ordered Ga0.5Al0.5N (P4/nmm, no. 129), neutral Al on the Ga site, supercell size: 32 atoms, reference: pure elements by HSE06 hybrid DFT -> energy of formation -2.53 eV
HfAuCoZn (F-43m, no. 216) by DFT (PBEsol) (remark: not the ground state) -> cell volume per atom 15.3 A^3/atom
BiGaIr2S6 (P2_1/m, no. 11), Bi monovacancy, at the defect's most favorable μ limit by r2SCAN with HSE06 band edges (remark: further charges may be stable) -> defect formation enthalpy with the Fermi energy at midgap 0.95 eV
YMgAl (P-62m, no. 189) by r2SCAN meta-GGA -> elastic shear modulus 47.6 GPa, tensile modulus 113 GPa, negative ratio of transverse to axial strain 0.19, density 3.27 g/cc, bulk modulus (K) 60.0 GPa, A^U 0.32
amorphous Sb36Te39Se25 by r2SCAN+rVV10 (remark: a learned potential made the glass) -> constant-volume specific heat (harmonic approximation, 500 K) 0.218 kJ/(kg K), constant-volume specific heat (harmonic approximation, 600 K) 0.219 kJ/(kg K)
Pd2Au5Zn5 (C2/m, no. 12) by r2SCAN meta-GGA -> Im ε_inter at ħω = 3 eV 9.3, Im ε_inter at ħω = 5 eV 5.4
La2Mo2Si2C (C2/m, no. 12) by r2SCAN meta-GGA -> V_zz(La) -2.44 ×10²¹ V/m², electric field gradient asymmetry η at the lanthanum nucleus 0.83, magnitude of the La quadrupole coupling constant 12.2 MHz, La NQR frequency ν_NQR (highest line) 2.41 MHz, V_zz(Mo) 8.05 ×10²¹ V/m², electric field gradient asymmetry η at the molybdenum nucleus 0.87
Ba3SiO (Imma), holes by r2SCAN with spin–orbit coupling (remark: The undoped crystal's own electrons and holes change the coefficient by 10 μV/K or more up to 10¹⁸ per cm³ at 300 K, up to 10¹⁹ at 600 K and up to 10²⁰ at 900 K, and the second set's often at heavier doping and lower temperature too. Those values hang on the gap, and on giving electrons and holes the same relaxation time. r2SCAN usually makes a gap too narrow. HSE06 gives these bands a gap of 0.34 eV) -> maximum S²σ/τ at room temperature for abs(S) ≥ 100 μV/K 4.3 ×10¹⁰ W/(m K² s), maximum S²σ/τ at 600 K for abs(S) ≥ 100 μV/K 30 ×10¹⁰ W/(m K² s)
ZrIrSn (P-62c, no. 190) by r2SCAN meta-GGA (remark: metallic, and in good metals electrons carry most of the heat) -> ratio of bulk modulus to shear modulus 2.19, longitudinal wave velocity 4.85 km/s, shear wave velocity 2.58 km/s, Debye sound velocity v_D 2.89 km/s, Debye characteristic temperature 321 K, κ_min 0.78 W/m·K
ferroelectric LiTaO3, calculated at 600 K by r2SCAN meta-GGA -> percentage ratio of third-order to harmonic forces under classical thermal sampling 22, Γ_4ph as a percentage of Γ_total for heat-carrying phonons 14, off-diagonal contribution to lattice thermal conductivity in percent 20
V4W2Ga3C3 (C2/c) by r2SCAN meta-GGA -> worst-axis resistivity scaling figure of merit ρ_0 × λ 32.2 ×10⁻¹⁶ Ω m²
Ba4SbTe2Cl (100) (I4/mmm, no. 139), 3.4 Å thin film by HSE06 hybrid DFT -> CBM depth below vacuum 1.97 eV
Sc2Ni2Zn (C2/c, no. 15) by r2SCAN meta-GGA -> cell volume per atom 15.7 A^3/atom
a-LaNbZrBiOx (La:Nb:Zr:Bi = 32:28:28:12) by r2SCAN+rVV10 (remark: a learned potential made the glass; this method failed its lab check; its conductivities tend to be low) -> Allen–Feldman κ at 100 K 0.383 W/m·K, Allen–Feldman κ at 150 K 0.523 W/m·K, Allen–Feldman κ at 200 K 0.624 W/m·K, Allen–Feldman κ at 250 K 0.695 W/m·K, Allen–Feldman κ at 400 K 0.807 W/m·K, Allen–Feldman κ at 500 K 0.841 W/m·K
LiAuI2 (R-3m) by r2SCAN+rVV10 -> energy separation between the two highest valence bands 0.00 eV
Sc5Pd4Pt5ZnSn4 (P3m1), (11-20) surface by r2SCAN meta-GGA -> specific surface energy 1.34 J/m^2
L12 TiNi3 by DFT-LDA -> cell volume per atom 10.9 A^3/atom; vs experiment: TiNi3 (P63/mmc): volume 11.67 Å³/atom (diffraction)
CuMg3Sn2S8 (Imm2, no. 44) by r2SCAN meta-GGA -> Cu rms displacement from equilibrium along a, ⟨u_a²⟩^(1/2), at 298 K 0.125 Å, root mean square displacement (RMSD) of Cu along the crystallographic b axis at 298 K 0.105 Å, rms displacement of Cu along c at 298 K 0.109 Å, Mg rms displacement from equilibrium along a, ⟨u_a²⟩^(1/2), at 298 K 0.110 Å, root mean square displacement (RMSD) of Mg along the crystallographic b axis at 298 K 0.108 Å, rms displacement of Mg along c at 298 K 0.106 Å
MgIn2Se4 (R-3m) by HSE06 with spin–orbit coupling -> undoped conductivity σ along lattice vector a divided by scattering time τ at 900 K 0.0055 ×10¹⁸ per Ω m s, ratio of c-axis electrical conductivity to relaxation time at 900 K without doping 0.0041 ×10¹⁸ per Ω m s
La2CuPtO6 (C2/m, no. 12) by r2SCAN+U -> per-atom electron population of the occupied La(5d) states 1.1, occupied La 5d band centre relative to the VBM -3.25 eV, per-atom electron population of the occupied La(4f) states 0.2, occupied La 4f band centre relative to the VBM -2.39 eV, per-atom electron population of the occupied Cu(3d) states 9.2, occupied Cu 3d band centre relative to the VBM -3.85 eV
a-Hf-Al-Zr-O-N (cation ratio Hf:Al:Zr = 68:18:14, N/(N+O) = 0.18) by r2SCAN+rVV10 (remark: a learned potential made the glass) -> density 8.365 g/cc, tensile modulus 164 GPa, average cation coordination number 6.01, average nearest-neighbor bond length 2.090 Å, formation energy -3.25 eV atom⁻¹
BaCdH4F8 (F222, no. 22), in the unit cell of SrCdH4F8 by DFT (PBEsol) -> calculated E_g^dir 5.958 eV
Cr0.75V2.25Ge (Pm-3n, no. 223), configurationally random alloy by r2SCAN meta-GGA -> formation energy from the elements -0.30 eV atom⁻¹
SrCa2F6 (I4/mmm, no. 139), calculated at 300 K by r2SCAN meta-GGA -> lattice contribution to the thermal conductivity parallel to a 6.4 W/m·K, lattice thermal conductivity along the b axis 6.4 W/m·K, κ_lat (c axis) 4.2 W/m·K
amorphous Si40La37Al23 oxide by r2SCAN+rVV10 (remark: a learned potential made the glass; this method failed its lab check; its conductivities tend to be low) -> harmonic Allen-Feldman heat conductivity at room temperature 0.676 W/m·K, thermal diffusivity a (T = 300 K) 0.330 mm²/s
Zr5Sn3N (P63/mcm) by PBEsol with spin–orbit coupling -> root-mean-square Fermi velocity 0.29 ×10⁶ m/s, ħω_ln 17 meV, Allen–Dynes root-mean-square phonon frequency ω_2 22 meV, Eliashberg function moment 2∫ω α²F(ω) dω 170 meV², median phonon energy weighted by α²F(ω)/ω 15 meV, highest phonon energy ħω_max 65 meV
NiAs-type RhTe(10-10)/orthorhombic InGaN2(100) [wurtzite (11-20)] junction by r2SCAN+rVV10 -> shortest interatomic distance across the interface 2.34 Å, interfacial dipole energy 0.21 eV
rhombohedral Bi2Te3 (R-3m, no. 166), hole-type charge carriers by r2SCAN with spin–orbit coupling (remark: The undoped crystal's own electrons and holes change the coefficient by 10 μV/K or more up to 10¹⁹ per cm³ at 300 K, up to 10²⁰ at 600 K and up to 10²⁰ at 900 K, and the second set's often at heavier doping and lower temperature too. Those values hang on the gap, and on giving electrons and holes the same relaxation time. r2SCAN usually makes a gap too narrow. HSE06 gives these bands a gap of 0.09 eV) -> Seebeck coefficient at room temperature and a carrier concentration of 1e+18 cm⁻³ 88 μV K⁻¹, Seebeck coefficient at room temperature and a carrier concentration of 1e+19 cm⁻³ 226 μV K⁻¹, Seebeck coefficient at room temperature and a carrier concentration of 1e+20 cm⁻³ 112 μV K⁻¹, Seebeck coefficient at room temperature and a carrier concentration of 1e+21 cm⁻³ 37 μV K⁻¹
BaAl3Ge (I4mm) by r2SCAN meta-GGA -> avg. Bader charge (Ba) 1.16 e, avg. Bader charge (Al) 0.28 e, avg. Bader charge (Ge) -2.00 e
Gd2Zr2O7 pyrochlore by r2SCAN+rVV10 -> net spin moment 0.00 μB/atom
InSnGeAs (R3m, no. 160) by r2SCAN+rVV10 -> elastic shear modulus 32 GPa, tensile modulus 82 GPa
Ruddlesden-Popper Ba2ZrS4(001)/monoclinic BiVO4(010) junction by r2SCAN+rVV10 -> interface separation energy 0.992 J/m^2, shortest interatomic distance across the interface 2.71 Å, interfacial dipole energy -1.72 eV